Compound  Symmetry  Theory  Remark  Sommerfeld coefficient [mJ/(mol K²)]  experiment
orthorhombic TiNb3  No. 71  PBEsol with the coupling to phonons  -  35.51  Ti0.25Nb0.75 (alloy, Im-3m): Sommerfeld coefficient = 10.4 mJ/(mol K²) (normal state, low-temperature specific heat)
hcp cadmium metal  -  PBEsol with the coupling to phonons  relaxed again to a c axis 6% shorter than its try's  0.75  Sommerfeld coefficient = 0.686 mJ/(mol K²) (low-temperature heat capacity)
cubic zirconium mononitride  -  PBEsol with the coupling to phonons  -  2.58  Sommerfeld coefficient = 2.66 mJ/(mol K²) (nearly stoichiometric composition)
C40 niobium disilicide  -  PBEsol with the coupling to phonons  -  3.48  Sommerfeld coefficient = 3.45 mJ/(mol K²) (low-temperature specific heat)
cubic vanadium monocarbide  -  PBEsol with the coupling to phonons  -  4.67  Sommerfeld coefficient = 3.14 mJ/(mol K²) (nearly stoichiometric composition)
Pt  Fm-3m  PBEsol with the coupling to phonons  -  7.16  Sommerfeld coefficient = 6.63 mJ/(mol K²) (low-temperature specific heat)
NbB2  I41/amd  PBEsol with the coupling to phonons  -  3.86  NbB2 (P6/mmm): Sommerfeld coefficient = 2.22 mJ/(mol K²) (roughly, below 10 K, by relaxation calorimetry, on a polycrystal)
hexagonal BaSn5  No. 191  PBEsol with the coupling to phonons  -  11.28  Sommerfeld coefficient = 10.8 mJ/(mol K²) (roughly, down to 0.4 K, by relaxation calorimetry, on a single crystal)
RuB2  Pmmn  PBEsol with the coupling to phonons  -  1.99  Sommerfeld coefficient = 1.65 mJ/(mol K²) (from 0.085 to 3 K, from the heat capacity, on a polycrystal)
tetragonal LaNi2P2  No. 139  PBEsol with the coupling to phonons  -  6.01  Sommerfeld coefficient = 7.4 mJ/(mol K²) (at low temperatures, from the heat capacity, on a polycrystal)
cubic ZrB12 (zirconium dodecaboride)  No. 225  PBEsol with the coupling to phonons  -  4.71  Sommerfeld coefficient = 4.4 mJ/(mol K²) (at low temperatures, from the heat capacity, on a single crystal)